Computed values

According to r²SCAN, the Mössbauer hyperfine parameters of 119Sn in Ra3HfSn2O9 (space group P-3m1) has a δ(Sn) relative to CaSnO3 or SnO2 of 0.12 mm/s, a Mössbauer quadrupole splitting of tin of -0.01 mm/s, a Vzz at the Sn nucleus of 0.112 ×10²¹ V/m² and a tin electric field gradient (EFG) asymmetry parameter of 0.00.

At the r²SCAN level, BaIn2Al (space group Cmcm) shows a N_5d(EF) of Ba in states/(eV·Ba atom) of 0.37, a N_5s(EF) of In in states/(eV·In atom) of 0.062, a N_5p(EF) of In in states/(eV·In atom) of 0.24 and a N_3p(EF) of Al in states/(eV·Al atom) of 0.19.

At the PET-OMat-S (machine-learned potential) level, Na2LiSb (space group P63/mmc) shows an elastic stiffness c44 of 12.95 GPa, an isotropic Poisson ratio (VRH) of 0.198, a polycrystalline longitudinal sound velocity of 3.971 km s⁻¹, a shear sound speed (polycrystalline) of 2.437 km s⁻¹ and a θD from the mean sound velocity of 269.6 K.

At the PBE+D3 level, Ba2BiFeS5 (space group Pnma) shows a cell length a of 11.993 Å, a unit-cell parameter b of 8.883 Å and a length of lattice vector c of 8.625 Å. As measured, Ba2BiFeS5 (Pnma) has a = 12.096, b = 8.893, c = 8.824 Å (orthorhombic Pnma, powder, 300 K, synchrotron XRPD Rietveld, on the paper's own axes).